Simulation summary

Task: estimate the DFT (r2SCAN) result for C in place of Si at the interface of WSi2(110) on Si(111) (1.95×10¹⁴ per cm²) (remark: a lone dopant may differ; an idealized interface; this method failed its lab check).
Answer: Schottky barrier height for electrons 0.62 eV and barrier height for hole injection from the contact 0.16 eV

Task: estimate the DFT (r2SCAN) result for V2CuGa [Pmmm, No. 47].
Answer: vanadium 3d density of states at the Fermi energy per eV per vanadium atom 0.69, copper 3d density of states at the Fermi energy per eV per copper atom 0.14, gallium 4s density of states at the Fermi energy per eV per gallium atom 0.020 and gallium 4p density of states at the Fermi energy per eV per gallium atom 0.15

Q: What does DFT (r2SCAN) give for Mg3Pt3Zn2 [P63/mcm]?
A: The electronic DOS in a window of about ±0.4 eV centered on the Fermi energy is 0.324 states/eV per atom.

Task: estimate the DFT (r2SCAN) result for YPt6Zn [P4/mmm, No. 123].
Answer: Im ε_inter at ħω = 3 eV 16 and Im ε_inter at ħω = 5 eV 8.4

Q: What does DFT (r2SCAN) give for LiPd3Ga [Cmcm, No. 63]?
A: The Vzz(Li) is -0.03 ×10²¹ V/m², the Vzz(Ga) is -0.48 ×10²¹ V/m², the η of the EFG at Ga is 0.32, the magnitude of the Ga quadrupole coupling constant is 2.00 MHz and the highest NQR transition frequency for Ga is 1.02 MHz.

Task: estimate the DFT-LDA result for elemental phosphorus (P) [R-3m, No. 166] (pressurized to 6 GPa) (remark: without LO-TO splitting).
Answer: highest Γ-point phonon frequency 541 1/cm
Measurements on P (orthorhombic A17 black phosphorus, Cmce) at ambient pressure find a highest zone-centre phonon of 467 cm⁻¹ (Raman).

Task: estimate the r²SCAN+rVV10 result for Cs2MnHfSe4 [Fddd, No. 70].
Answer: absolute value of the spin moment μS at the Mn site (SOC included) 4.22 μB

Task: estimate the GW (G0W0@r²SCAN) result for wurtzite BeO [P63mc].
Answer: computed band gap 11.18 eV
In the lab, BeO (P63mc) shows a band gap of 10.6 eV (wurtzite).